[r2SCAN meta-GGA] MgZr5Co6 (space group Immm): energy above hull = 4 meV/atom, cohesive energy = 5.15 eV/atom, states at Fermi level = 0.38 per eV per atom, unenhanced Sommerfeld coefficient = 10.7 mJ/(mol K²), density = 7.19 g/cm³
[r2SCAN meta-GGA] Mg-V-Pd compound MgVPd₂ (space group P4/mmm, No. 123): energy above hull = 48 meV/atom, cohesive energy = 4.09 eV/atom, states at Fermi level = 0.50 per eV per atom, unenhanced Sommerfeld coefficient = 4.68 mJ/(mol K²), density = 7.89 g/cm³
[r2SCAN meta-GGA] silver titanium sulfide (AgTiS₂) (space group P6₃/mmc, No. 194): energy above hull = 68 meV/atom, cohesive energy = 4.42 eV/atom, states at Fermi level = 0.42 per eV per atom, unenhanced Sommerfeld coefficient = 3.92 mJ/(mol K²), density = 4.74 g/cm³
[r2SCAN meta-GGA] La2FePt3Ge4 (space group P-4m2): energy above hull = 28 meV/atom, cohesive energy = 5.41 eV/atom, states at Fermi level = 0.44 per eV per atom, unenhanced Sommerfeld coefficient = 10.3 mJ/(mol K²), density = 10.43 g/cm³, formation energy with spin-orbit coupling = -0.891 eV/atom
[r2SCAN meta-GGA] Co2WGa (space group P4/mmm): energy above hull = 47 meV/atom, cohesive energy = 5.11 eV/atom, states at Fermi level = 0.32 per eV per atom, unenhanced Sommerfeld coefficient = 2.96 mJ/(mol K²), density = 12.31 g/cm³, formation energy with spin-orbit coupling = -0.041 eV/atom
[r2SCAN meta-GGA] Hf-Ta-Mo compound HfTaMo₂ (space group P4/mmm, No. 123): energy above hull = 95 meV/atom, cohesive energy = 6.46 eV/atom, states at Fermi level = 1.23 per eV per atom, unenhanced Sommerfeld coefficient = 11.60 mJ/(mol K²), density = 13.17 g/cm³, formation energy with spin-orbit coupling = -0.073 eV/atom
[r2SCAN meta-GGA] MnPd6Al5 (space group Cmmm): energy above hull = 25 meV/atom, cohesive energy = 4.65 eV/atom, states at Fermi level = 0.32 per eV per atom, unenhanced Sommerfeld coefficient = 8.9 mJ/(mol K²), density = 7.99 g/cm³
[r2SCAN meta-GGA] Y₆As₅F (space group C2/m, No. 12): energy above hull = 91 meV/atom, cohesive energy = 5.25 eV/atom, states at Fermi level = 0.29 per eV per atom, unenhanced Sommerfeld coefficient = 8.3 mJ/(mol K²), density = 5.42 g/cm³
[r²SCAN+rVV10] strontium calcium aluminum antimonide (Sr₂CaAl₂Sb₄) (space group C2/m, No. 12): energy above hull = 36 meV/atom, cohesive energy = 3.59 eV/atom, states at Fermi level = 0.02 per eV per atom, unenhanced Sommerfeld coefficient = 0.54 mJ/(mol K²), density = 4.63 g/cm³, formation energy with spin-orbit coupling = -0.841 eV/atom
[r2SCAN meta-GGA] Y-Sc-Rh-Cu compound YScRhCu (space group F4̄3m, No. 216): energy above hull = 89 meV/atom, cohesive energy = 4.94 eV/atom, states at Fermi level = 0.61 per eV per atom, unenhanced Sommerfeld coefficient = 5.80 mJ/(mol K²), density = 6.70 g/cm³
[r2SCAN meta-GGA] calcium nickel platinum nitride (Ca₂NiPtN) (space group P4/mmm, No. 123): energy above hull = 45 meV/atom, cohesive energy = 4.66 eV/atom, states at Fermi level = 0.07 per eV per atom, unenhanced Sommerfeld coefficient = 0.80 mJ/(mol K²), density = 6.67 g/cm³, formation energy with spin-orbit coupling = -0.766 eV/atom
[r2SCAN meta-GGA] Y-Hg compound YHg (space group Pm3̄m, No. 221): energy above hull = 0.0 meV/atom, cohesive energy = 2.88 eV/atom, states at Fermi level = 0.67 per eV per atom, unenhanced Sommerfeld coefficient = 3.18 mJ/(mol K²), density = 9.45 g/cm³, formation energy with spin-orbit coupling = -0.660 eV/atom
[r2SCAN meta-GGA] plutonium vanadium oxide (Pu₆VO₁₂) (space group R3̄, No. 148): energy above hull = 46 meV/atom, cohesive energy = 6.46 eV/atom, states at Fermi level = 0.85 per eV per atom, unenhanced Sommerfeld coefficient = 38.2 mJ/(mol K²), density = 10.53 g/cm³, formation energy with spin-orbit coupling = -3.403 eV/atom
[r2SCAN meta-GGA] Zr2Co (space group I4/mcm): energy above hull = 46 meV/atom, cohesive energy = 5.54 eV/atom, states at Fermi level = 0.85 per eV per atom, unenhanced Sommerfeld coefficient = 5.97 mJ/(mol K²), density = 7.18 g/cm³ [experiment: Sommerfeld coefficient 27.99 mJ/(mol K²) (at a low temperature, by calorimetry)]
[r2SCAN meta-GGA] Sc2CuIn (space group P4/mmm): energy above hull = 27 meV/atom, cohesive energy = 4.00 eV/atom, states at Fermi level = 0.63 per eV per atom, unenhanced Sommerfeld coefficient = 5.92 mJ/(mol K²), density = 5.67 g/cm³
[r2SCAN meta-GGA] TiCr5 (space group Cmmm): energy above hull = 67 meV/atom, cohesive energy = 3.62 eV/atom, states at Fermi level = 0.51 per eV per atom, unenhanced Sommerfeld coefficient = 7.14 mJ/(mol K²), density = 6.26 g/cm³
[r2SCAN meta-GGA] Cu2SF (space group Imma): energy above hull = 81 meV/atom, cohesive energy = 3.68 eV/atom, states at Fermi level = 0.45 per eV per atom, unenhanced Sommerfeld coefficient = 4.24 mJ/(mol K²), density = 5.33 g/cm³
[r2SCAN meta-GGA] CaHg3 (space group P63/mmc): energy above hull = 0.0 meV/atom, cohesive energy = 1.30 eV/atom, states at Fermi level = 0.41 per eV per atom, unenhanced Sommerfeld coefficient = 3.88 mJ/(mol K²), density = 10.85 g/cm³, formation energy with spin-orbit coupling = -0.472 eV/atom [experiment: formation enthalpy -180 kJ/mol (298 K, Knudsen effusion mass spectrometry)]
[r2SCAN meta-GGA] ScNiAl (space group P-62m): energy above hull = 10 meV/atom, cohesive energy = 4.73 eV/atom, states at Fermi level = 0.78 per eV per atom, unenhanced Sommerfeld coefficient = 5.49 mJ/(mol K²), density = 4.60 g/cm³
[r2SCAN meta-GGA] Y₃Ni₄B₄C₃ (space group I4/mmm, No. 139): energy above hull = 1 meV/atom, cohesive energy = 6.20 eV/atom, states at Fermi level = 0.29 per eV per atom, unenhanced Sommerfeld coefficient = 9.5 mJ/(mol K²), density = 6.01 g/cm³
[r2SCAN meta-GGA] Ni8Al (space group I4/mmm): energy above hull = 24 meV/atom, cohesive energy = 4.70 eV/atom, states at Fermi level = 0.85 per eV per atom, unenhanced Sommerfeld coefficient = 18.09 mJ/(mol K²), density = 8.56 g/cm³
[r2SCAN meta-GGA] Zr-Rh-Cu compound Zr₅Rh₄Cu (space group P4/mmm, No. 123): energy above hull = 67 meV/atom, cohesive energy = 6.08 eV/atom, states at Fermi level = 0.86 per eV per atom, unenhanced Sommerfeld coefficient = 20.3 mJ/(mol K²), density = 8.80 g/cm³
[r2SCAN meta-GGA] Mg-Pd-Pt-Ga compound Mg₃Pd₂PtGa₃ (space group P6̄2m, No. 189): energy above hull = 37 meV/atom, cohesive energy = 3.68 eV/atom, states at Fermi level = 0.26 per eV per atom, unenhanced Sommerfeld coefficient = 5.58 mJ/(mol K²), density = 7.53 g/cm³, formation energy with spin-orbit coupling = -0.616 eV/atom
[r2SCAN meta-GGA] Ca-Pt-In compound Ca₃Pt₂In₃ (space group P6̄2m, No. 189): energy above hull = 96 meV/atom, cohesive energy = 3.86 eV/atom, states at Fermi level = 0.63 per eV per atom, unenhanced Sommerfeld coefficient = 11.84 mJ/(mol K²), density = 7.28 g/cm³, formation energy with spin-orbit coupling = -0.735 eV/atom